{"compound": "Hf2Pt4Sb4Zr", "space_group": "I-42m", "system": "electron carriers", "method": "HSE06 with spin–orbit coupling", "maximum power factor divided by relaxation time at 300 K with a Seebeck coefficient magnitude of at least 100 μV/K [×10¹⁰ W/(m K² s)]": 15}
{"compound": "Au2LaMg2Sn2", "space_group": "R-3m", "method": "r2SCAN", "perceptual lightness L*": 77, "CIE a*": 0.00, "color parameter b*": -2, "C*": 2}
{"compound": "interface between Re and Ge(110)", "method": "r2SCAN with HSE06 band edges", "electron barrier height [eV]": 0.39, "hole barrier height [eV]": 0.26}
{"compound": "Zr2Si on Si(110), with segregated In", "method": "r2SCAN", "interface energy E_int [J m-2]": 0.81}
{"compound": "rhombohedral B4C", "space_group": "R-3m", "system": "N on C's site, site 6c at 0 0 0.11", "method": "r2SCAN with HSE06 band edges", "ZPL energy for hole capture by the 0 charge state [eV]": 1.55, "dFC (hole capture, initial charge state 0) [eV]": 0.31, "average phonon energy for hole capture in charge state 0 [meV]": 99, "lower-bound estimate of the Huang–Rhys parameter S for hole trapping in charge state 0": 3.1, "classical activation energy for non-radiative capture of a hole by the defect with charge 0 [eV]": 1.25, "photoluminescence peak energy for radiative recombination of a valence-band hole with the defect in charge state 0 [eV]": 1.24}
{"compound": "CV2", "space_group": "P-3m1", "method": "r2SCAN", "volume per atom [Å^3/atom]": 11, "measured": "CV2 (Pbcn): volume 10.99 Å³/atom (diffraction)"}
{"compound": "ScZr2Co3", "space_group": "P4/mmm", "method": "r2SCAN", "unscreened intraband plasma energy [eV]": 4.18, "lowest bare plasma energy over all polarisations [eV]": 3.74, "ħω of the lowest plasmon [eV]": 14.26, "opaque-surface solar absorptance α_sol [%]": 50, "daylight transmittance of a 10 nm film [%]": 24, "hyperbolic window width [eV]": 0.00}
{"compound": "Fe3Te4", "space_group": "R-3", "method": "r2SCAN", "density of states at the Fermi level [per eV per atom]": 0.42}